Computed values

r2SCAN+rVV10 run on NaCl-type InTe(100) deposited on tetragonal LaOF(001) (remark: this method failed a lab check: work of separation) finished: interface separation energy = 0.58 J/m2
r2SCAN+rVV10 run on LaSbSe [P4/nmm] finished: La 5d partial density of states at the Fermi level per eV per La atom = 0.026, La 4f partial density of states at the Fermi level per eV per La atom = 0.013, Sb 5s partial density of states at the Fermi level per eV per Sb atom = 0.027, Sb 5p partial density of states at the Fermi level per eV per Sb atom = 0.17, Se 4p partial density of states at the Fermi level per eV per Se atom = 0.010
r2SCAN with HSE06 band edges run on BCuSSe [Cc], Se(B), in the growth environment that most promotes this defect finished: formation energy for EF in the middle of the band gap = 3.24 eV
r2SCAN run on Ce₃N₂Sb₂ [C2/m] finished: Ce 5d electron count per atom (filled states) = 1.9, band center ε_5d − E_VBM of occupied Ce states = -2.78 eV, Ce 4f electron count per atom (filled states) = 1.0, band center ε_4f − E_VBM of occupied Ce states = -1.30 eV, Sb 5s electron count per atom (filled states) = 1.5, band center ε_5s − E_VBM of occupied Sb states = -8.68 eV
r2SCAN run on Ga₆InMg₆ [Immm] finished: electronic density of states at the Fermi level N(EF) = 0.39 per eV per atom
r2SCAN run on Nb₂ScZn₆ [P6/mmm] finished: shear modulus of elasticity = 82.9 GPa, E-modulus = 204 GPa, ν = 0.23, crystallographic density Dx = 7.32 g cm⁻³, bulk modulus = 125 GPa, elastic anisotropy index Aᵁ = 0.03
HSE06 run on Cl₆Cu₂K₂Sr [C2/m] finished: calculated lowest direct bandgap = 4.14 eV, calculated band gap including spin-orbit coupling = 4.05 eV
r2SCAN+U shifted to the HSE06 gap run on Ga₂MnO₄ [I-4] finished: ordinary index no at 589 nm (E ⊥ c) = 1.82, c-axis refractive index at 589 nm = 1.81
r2SCAN run on K4RuO5 [C2] finished: antiferromagnetic transition temperature = 5.8 K, mean-field ordering temperature = 11 K, Weiss temperature = -15 K, magnon bandwidth W = 4.2 meV, highest magnon speed = 2.9 km/s
HSE06 with spin-orbit coupling where it matters, at 300 K run on Ba₆Ga₂O₁₀ [I4/m], carriers: electrons finished: m*_DOS,e (HSE06) = 2.47 m_0
r2SCAN+rVV10 run on Br₆GaK₂Sb [R3] finished: minimum antimony–bromine bond distance d_min = 2.81 Å, minimum gallium–bromine bond distance d_min = 2.92 Å, minimum potassium–bromine bond distance d_min = 3.29 Å
r2SCAN run on Cu₄Ga₃Sr₂Zn [P-4m2] finished: real part ε1 of the complex permittivity for 633 nm light = -13, imaginary permittivity ε″ at 633 nm = 17
r2SCAN with HSE06 band edges run on BeCdP₄Si₂ [I-4], V(P), in the growth environment that most promotes this defect finished: E_form at the VBM (q = +1) = 1.19 eV, E_form at the VBM (q = 0) = 1.92 eV, E_form at the VBM (q = -1) = 3.19 eV
r2SCAN+rVV10 run on Ba2RhPt3Bi4 [P-4m2] finished: small-sphere absorption in water over the 400–700 nm range = 21 μm²/μm³, small-sphere absorption in water over the 700–1350 nm range = 7.6 μm²/μm³
phonons alone in r2SCAN, at 300 K run on CaCu₂H₆Na [P4/mmm] finished: electron λ_mfp (300 K, r2SCAN, any SOC correction applied) = 24.5 nm, phonon-limited electrical resistivity at 300 K = 9.22 μΩ-cm
PBEsol run on SrNi2P2 [I4/mmm] finished: wavenumber of the lowest-lying optical phonon at the Brillouin zone centre (negative if imaginary) = 93.97 cm-1, ρph(300 K) in the ab plane = 33.67 μΩ-cm, 300 K lattice-scattering resistivity along c = 56.00 μΩ-cm, electron-phonon coupling constant λ = 0.736, conduction-electron mean free path at 300 K = 3.308 nm
rev-vdW-DF2 run on corundum-type Mg₄O₉Ta₂ [P-3c1] finished: volume = 10.9 Å³/atom; vs lab value: volume = 10.82 Å³/atom (diffraction)
r2SCAN+rVV10 shifted to the HSE06 gap run on Bi₂CrS₆Tl₃ [C2/m] finished: long-wavelength refractive index = 3.46, electronic part of the relative permittivity (εel) = 12.0, optical constant n at 589 nm = 4.19, Δn(λ → ∞) = 0.048, birefringence Δn at 589 nm = 0.484, direct-transition absorption onset at α = 1 × 10⁴ cm⁻¹ = 1.60 eV
r2SCAN run on B₁₂CaMg [P4/mmm] finished: enthalpy of formation = -0.26 eV per atom
r2SCAN run on NiPd4Ag [P4/mmm] finished: zz component of the Ni electric-field-gradient tensor in its principal axis system = 3.29 ×10²¹ V/m², Ni-site field-gradient asymmetry parameter = 0.00, absolute value of eQV_zz/h at the nickel nucleus = 12.9 MHz, max. NQR freq. (Ni) = 6.45 MHz, zz component of the Ag electric-field-gradient tensor in its principal axis system = -1.64 ×10²¹ V/m², Ag-site field-gradient asymmetry parameter = 0.00
r2SCAN+rVV10 run on Br₆GaTl₃ [Cmc2₁] finished: mean net atomic charge of Tl from Bader analysis = 0.68 e, mean net atomic charge of Ga from Bader analysis = 1.40 e, mean net atomic charge of Br from Bader analysis = -0.58 e
HSE06 run on BiO2 [C2/c] finished: calculated lowest direct bandgap = 2.40 eV; vs lab value: optical gap = 2.0 eV (at an unstated temperature)
r2SCAN+rVV10 run on Cs4Ca3Cl10 [I4/mmm] finished: electron eff. mass (ab plane) = 0.46 m_0, electron effective mass along [001] = 1.2 m_0
r2SCAN+rVV10 run on Ag2SnTe3 [Cmc21] finished: average on-site force constant of Ag = 51 N/m, average on-site force constant of Sn = 139 N/m, average on-site force constant of Te = 102 N/m